At the HSE06@PBE level, indium oxyfluoride [R$\bar{3}$m] shows a computed minimum direct band gap of 3.450 eV.
According to the Bethe-Salpeter equation (on r²SCAN's bands), double perovskite TiCa$_{2}$SiO$_{6}$ has a singlet–triplet exchange splitting of the lowest exciton of 111.7 meV and a S$_{1}$ exciton binding energy (BSE) of 0.720 eV.
According to DFT-PBEsol, ScGaN2 [P3m1] (+3% biaxial strain in the (0001) plane) has an elastic stiffness constant C$_{33}$ of 112.2 GPa, an elastic stiffness constant C$_{44}$ of 73.89 GPa, a strain energy of 14.17 meV/atom, an average in-plane normal stress (+ tensile, − compressive) of 5.473 GPa, an isotropic Poisson ratio (VRH) of 0.326 and an isotropic aggregate V$_{P}$ of 6.488 km/s.
At the r²SCAN+D4 level, gamma-zinc chloride shows a ΔE$_{f}$ of -1.42 eV atom⁻¹. In the lab, ZnCl2 (phase not stated) shows a formation enthalpy of -415.05 kJ/mol (298.15 K).
According to HSE06@PBE, stishovite (silica) (under an applied pressure of 4 GPa) has a computed minimum direct band gap of 7.763 eV. When SiO2 (P42/mnm) at ambient pressure is measured, the optical gap is 8.75 eV (single crystal, 290 K, optical absorption threshold).
According to r²SCAN+rVV10, Ca$_{2}$H$_{3}$Br [R$\bar{3}$m] has a ΔE$_{f}$ of -0.98 eV atom⁻¹.
At the DFT-HSE06 level, barium calcium carbonate [R$\bar{3}$m] shows a ΔE$_{f}$ of -2.33 eV atom⁻¹.
According to DFT-PBE, Th$_{7}$B$_{2}$C$_{3}$ [Pm] has a mass per unit volume of 10.73 g/cm^3, an energy above the convex hull of competing phases of 8 meV/atom, a cohesive energy of 6.95 eV atom⁻¹ and a D(E$_{F}$) of 0.87 per eV per atom.
According to r²SCAN with spin-orbit coupling, self-consistent, MnPTe$_{3}$ [R$\bar{3}$] has a self-consistent r2SCAN magnetocrystalline anisotropy constant K of -1.51 MJ/m³ and a self-consistent r2SCAN magnetic anisotropy energy per magnetic atom of -1.364 meV.
At the DFT-PBEsol level, zinc-blende aluminum arsenide (-0.75% (110) biaxial strain) shows a minimum optical phonon frequency ω$_{min}$ at the Γ point (imaginary modes negative) of 357.4 cm^-1.
According to DFT-r2SCAN, ZnHgCdSe$_{3}$ [P3m1] has an isotropic shear modulus μ (Hill approximation) of 17.40 GPa, a Hill-averaged Young's modulus of 47.13 GPa, an elastic stiffness constant C$_{11}$ of 78.48 GPa, an elastic stiffness constant C$_{12}$ of 39.13 GPa and an elastic stiffness constant C$_{13}$ of 38.55 GPa.
At the DFT-PBEsol level, AlGaPSb [Pmm2] (-3.6% axial strain in the [010] direction) shows an aggregate shear-wave velocity V$_{S}$ of 2.868 km/s and a Θ$_{D}$ (elastic) of 330.8 K.
At the DFT-r2SCAN level, vanadium sesquioxide [C2/c] shows a magnetic moment of 0.00 μB/atom.
At the PET-OMat-S+D3(BJ) (machine-learned potential) level, a two-dimensional crystal of rhombohedral bismuth selenide [R$\bar{3}$m] (1L nanosheet) shows a cleaving energy of 0.36 J/m2.
According to DFT-PBEsol, Al$_{2}$PSb [R$\bar{3}$m] has a phonon-limited in-plane resistivity ρ$_{ab}$ at 300 K of 17.89 μΩ·cm, a phonon-induced electrical resistivity in the c direction at 300 K of 20.01 μΩ·cm, an electron-phonon coupling strength λ of 0.780 and a mean free path of electrons at 300 K of 6.910 nm.
According to DFT-r2SCAN, NbTiSr$_{2}$O$_{6}$ [P4/mmm] (-3% (001) biaxial strain) has a volume of 12.0 Å³ per atom.